Calculations on CuAuSeS3 (space group P21/m) with DFT-r2SCAN yield a bulk over shear modulus of 1.66, a longitudinal sound speed of 3.63 km/s, a transverse sound speed of 2.09 km/s, a mean sound speed of 2.33 km/s, a Debye temperature of 254 K and a minimum lattice thermal conductivity of 0.58 W/(m K).
Measurements on Lu2Pd2In (P4/mbm) find a Debye temperature of 190 K (polycrystal, calorimetric, low-temperature specific heat). With DFT-r2SCAN, we obtain for Lu2Pd2In (space group P4/mbm, tetragonal) (remark: metallic, and in good metals electrons carry most of the heat) a bulk over shear modulus of 2.69, a longitudinal sound speed of 3.73 km/s, a transverse sound speed of 1.86 km/s, a mean sound speed of 2.09 km/s, a Debye temperature of 226 K and a minimum lattice thermal conductivity of 0.55 W/(m K).
With DFT-r2SCAN, we obtain for ScPd7P2 (space group I4/mmm, tetragonal) (remark: metallic, and in good metals electrons carry most of the heat) a bulk over shear modulus of 3.16, a longitudinal sound speed of 5.11 km/s, a transverse sound speed of 2.41 km/s, a mean sound speed of 2.72 km/s, a Debye temperature of 325 K and a minimum lattice thermal conductivity of 0.89 W/(m K).
In experiments on Nb (Im-3m), the longitudinal speed of sound is 5068 m/s (293 K) and the transverse speed of sound is 2092 m/s (293 K). In experiments on Nb (bcc, Im-3m), the Debye temperature is 276 K (calorimetric). With DFT-r2SCAN, we obtain for Nb (space group P63/mmc, hexagonal) (remark: metallic, and in good metals electrons carry most of the heat) a bulk over shear modulus of 3.85, a longitudinal sound speed of 5.35 km/s, a transverse sound speed of 2.35 km/s, a mean sound speed of 2.65 km/s, a Debye temperature of 298 K and a minimum lattice thermal conductivity of 0.79 W/(m K).
Calculations on Ti2CoIr2PdAl2 (space group P-4m2, tetragonal) with DFT-r2SCAN (remark: metallic, and in good metals electrons carry most of the heat) yield a bulk over shear modulus of 2.84, a longitudinal sound speed of 5.45 km/s, a transverse sound speed of 2.67 km/s, a mean sound speed of 3.00 km/s, a Debye temperature of 370 K and a minimum lattice thermal conductivity of 1.0 W/(m K).
With DFT-r2SCAN, we obtain for MoNiPt (space group Imm2, orthorhombic) (remark: metallic, and in good metals electrons carry most of the heat) a bulk over shear modulus of 2.33, a longitudinal sound speed of 5.54 km/s, a transverse sound speed of 2.90 km/s, a mean sound speed of 3.24 km/s, a Debye temperature of 403 K and a minimum lattice thermal conductivity of 1.1 W/(m K).
With DFT-r2SCAN, we obtain for Sc10In3Te3 (space group P-62m, hexagonal) (remark: metallic, and in good metals electrons carry most of the heat) a bulk over shear modulus of 1.56, a longitudinal sound speed of 5.07 km/s, a transverse sound speed of 2.98 km/s, a mean sound speed of 3.30 km/s, a Debye temperature of 345 K and a minimum lattice thermal conductivity of 0.76 W/(m K).
Experiment gives TiS2 (P-3m1) a Debye temperature of 234 K (powder, calorimetric, from T^3 term, counting one atom per formula unit, low-temperature heat capacity). Calculations on 1T-TiS2 (space group P-3m1) with r2SCAN+rVV10 yield a bulk over shear modulus of 1.38, a longitudinal sound speed of 5.09 km/s, a transverse sound speed of 3.09 km/s, a mean sound speed of 3.41 km/s, a Debye temperature of 379 K and a minimum lattice thermal conductivity of 0.87 W/(m K).
Calculations on ScFePt6 (space group P4/mmm, tetragonal) with DFT-r2SCAN (remark: metallic, and in good metals electrons carry most of the heat) yield a bulk over shear modulus of 2.38, a longitudinal sound speed of 4.57 km/s, a transverse sound speed of 2.37 km/s, a mean sound speed of 2.66 km/s, a Debye temperature of 319 K and a minimum lattice thermal conductivity of 0.84 W/(m K).
With DFT-r2SCAN, we obtain for La3Ag4Ga4 (space group Immm, orthorhombic) (remark: metallic, and in good metals electrons carry most of the heat) a bulk over shear modulus of 2.92, a longitudinal sound speed of 3.70 km/s, a transverse sound speed of 1.79 km/s, a mean sound speed of 2.02 km/s, a Debye temperature of 211 K and a minimum lattice thermal conductivity of 0.50 W/(m K).
Calculations on Rh5In4Ga (space group P4/mmm) with DFT-r2SCAN (remark: metallic, and in good metals electrons carry most of the heat) yield a bulk over shear modulus of 2.61, a longitudinal sound speed of 4.96 km/s, a transverse sound speed of 2.50 km/s, a mean sound speed of 2.80 km/s, a Debye temperature of 332 K and a minimum lattice thermal conductivity of 0.88 W/(m K).
Calculations on Sb8Se3S9 (space group P-1) with r2SCAN+rVV10 yield a bulk over shear modulus of 1.81, a longitudinal sound speed of 3.21 km/s, a transverse sound speed of 1.81 km/s, a mean sound speed of 2.01 km/s, a Debye temperature of 204 K and a minimum lattice thermal conductivity of 0.44 W/(m K).
Calculations on In15SnO24 (space group R-3) with DFT-r2SCAN (remark: metallic, and in good metals electrons carry most of the heat) yield a bulk over shear modulus of 2.65, a longitudinal sound speed of 5.97 km/s, a transverse sound speed of 2.99 km/s, a mean sound speed of 3.35 km/s, a Debye temperature of 422 K and a minimum lattice thermal conductivity of 1.2 W/(m K).
Calculations on SnMoO4 (space group I41md, tetragonal) with DFT-r2SCAN yield a bulk over shear modulus of 2.34, a longitudinal sound speed of 7.42 km/s, a transverse sound speed of 3.87 km/s, a mean sound speed of 4.33 km/s, a Debye temperature of 567 K and a minimum lattice thermal conductivity of 1.6 W/(m K).
With DFT-r2SCAN, we obtain for Ba2LaCu3O6 (space group P4/mmm) a bulk over shear modulus of 2.27, a longitudinal sound speed of 5.03 km/s, a transverse sound speed of 2.65 km/s, a mean sound speed of 2.96 km/s, a Debye temperature of 356 K and a minimum lattice thermal conductivity of 0.94 W/(m K).
With DFT-r2SCAN, we obtain for Ag2Au5Al2 (space group C2/m, monoclinic) (remark: metallic, and in good metals electrons carry most of the heat) a bulk over shear modulus of 3.96, a longitudinal sound speed of 3.40 km/s, a transverse sound speed of 1.48 km/s, a mean sound speed of 1.67 km/s, a Debye temperature of 192 K and a minimum lattice thermal conductivity of 0.53 W/(m K).